Calculations on CdSnS2 [P-6m2, hexagonal] with PET-MAD-S 1.6 (machine-learned potential) yield a wavenumber of the lowest-lying optical phonon at the Brillouin zone centre (negative if imaginary) of -78.14 cm⁻¹.
With r2SCAN, we obtain for BiSn2Te2 [I4/mmm, tetragonal] a plasmonic figure of merit −ε′/ε″ at 350 nm of 2.11, an optical reflectivity at a wavelength of 350 nm of 79 %, a T_vis (daylight, 10 nm thick film) of 14 % and a difference in %R between polarizations (λ = 350 nm) of 4 points.
Calculations on BaPd2Tl2 [I4/mmm, tetragonal] with r2SCAN yield a density of 9.73 g/cm3, an energy relative to the most stable decomposition products of 52 meV atom⁻¹, a cohesive energy (E_coh) of 3.32 eV atom⁻¹ and a density of states at the Fermi energy of 0.58 per eV per atom.
With PBEsol+U, we obtain for wurtzite CdTe a theoretical minimum direct energy gap of 0.501 eV. Measurements on CdTe (wurtzite, P63mc) find a band gap of 1.53 eV (nanostructure, micro-photoluminescence).
Calculations on δ′-Ti2N with PBEsol yield a formation energy from the elements of -1.47 eV atom⁻¹. In the lab, Ti2N (P42/mnm) shows a formation enthalpy of -397.4 kJ/mol (handbook value quoted as experimental).
With r2SCAN, we obtain for LiOsBr2F4 [I4/m, tetragonal] a maximum magnetic moment on an individual atom of 1.30 Bohr magnetons, a magnetic polarization J of 0.00 T and an energy of the lowest non-ferromagnetic order relative to the ferromagnetic state of -27.1 meV per magnetic atom.
With PBE, we obtain for CaTc2Ge2 [I4/mmm, tetragonal] a magnetic moment of 0.00 μ_B/atom.
With r2SCAN, we obtain for ordered K0.25Na0.75S [P-3m1, trigonal] a magnetic moment of 0.00 μ_B/atom.
With PBEsol, we obtain for CdCN2 [R-3m] (at 5 GPa) a wavenumber of the lowest-lying optical phonon at the Brillouin zone centre (negative if imaginary) of 219.7 cm⁻¹, a direction-averaged lattice contribution to the thermal conductivity at room temperature of 9.005 W m-1 K-1, a κL (⊥ c, 300 K) of 8.380 W m-1 K-1 and a directionally averaged lattice thermal conductivity at room temperature without isotope scattering of 9.099 W m-1 K-1.
With PBEsol, we obtain for Li2ZrN2 [P-3m1, trigonal] (+1.6% biaxial strain parallel to (0001), zero out-of-plane strain) a reciprocal of the direction-averaged inverse hole effective mass of 0.490 m₀, an energy difference ΔE with respect to the unstrained lattice of 6.577 meV atom⁻¹ and an average in-plane stress (σxx + σyy)/2 (tensile > 0) of 6.486 GPa.
With PBE+rVV10L, we obtain for LiLu4InS8 [F-43m] a reciprocal of the direction-averaged inverse hole effective mass of 0.518 m₀.
With PBEsol, we obtain for cubic Li2S (+2.4% (111) biaxial strain) a reciprocal of the direction-averaged inverse hole effective mass of 0.722 m₀, a G_Hill of 31.43 GPa, an isotropic Young's modulus in the Voigt–Reuss–Hill (VRH) scheme of 73.13 GPa, an energy difference ΔE with respect to the unstrained lattice of 5.042 meV atom⁻¹ and an average in-plane stress (σxx + σyy)/2 (tensile > 0) of 2.135 GPa.
Calculations on MgCoZn [Imma, orthorhombic] with r2SCAN yield a magnetic moment of 0.00 μ_B/atom.
Calculations on LiF [Fm-3m, cubic] (+0.5% (111) biaxial strain) with PBEsol (remark: doubtful) yield an effective mass of electrons of 1.09 m₀.
With PBEsol, we obtain for zinc-blende BeTe (-0.8% (001) biaxial strain) a volume per atom of 21.8 Å³/atom.
With MACE-MPA-0 (machine-learned potential), we obtain for B2 CoFe (-1% (001) biaxial strain) an energy difference ΔE with respect to the unstrained lattice of 2.189 meV atom⁻¹ and an average in-plane stress (σxx + σyy)/2 (tensile > 0) of -2.966 GPa.
With PBE, we obtain for BeCN2 [I-4m2, tetragonal] a magnetic moment of 0.00 μ_B/atom.
Calculations on AlB2N2P [I-4m2] (-1.2% biaxial strain in the (001) plane) with PBEsol yield a polycrystalline P-wave velocity of 11.84 km/s, a S-wave velocity of the polycrystalline material of 7.212 km/s and a Debye temperature (elastic) of 1134 K.
Calculations on SrLa3GeSe3 [Pm-3m, cubic] (element: La) with r2SCAN yield an electric field gradient Vzz at the La site of -10.53 10²¹ V/m², an asymmetry parameter of the electric field gradient at the lanthanum site of 0.00, a lanthanum-139 nuclear quadrupole coupling constant of 52.47 MHz and a ¹³⁹La ν_NQR (highest transition) of 11.24 MHz.
Calculations on CuVO3 [I4/mmm, tetragonal] with r²SCAN+U yield a theoretical electronic band gap of 1.59 eV.
With r2SCAN, we obtain for PdSn4 [Im-3m, cubic] a solar absorptivity of a planar surface of 16 %, a plasmonic figure of merit −ε′/ε″ at 532 nm of 1.61, an optical reflectivity at a wavelength of 532 nm of 78 %, a T_vis (daylight, 10 nm thick film) of 29 %, a difference in %R between polarizations (λ = 532 nm) of 0 points and an intermediate principal plasma energy normalized to the largest of 1.
Calculations on wurtzite BP (+1% axial strain in the [0001] direction) with PET-OMat-S (machine-learned potential) yield an energy difference ΔE with respect to the unstrained lattice of 1.548 meV atom⁻¹ and a uniaxial stress (tension positive) of 4.170 GPa.
Calculations on Mg2IrH2 [Cmmm] with r2SCAN yield a volume per atom of 12.6 Å³/atom.
With r2SCAN, we obtain for Mg2AuAl3 [Cmcm, orthorhombic] a volume per atom of 17.8 Å³/atom.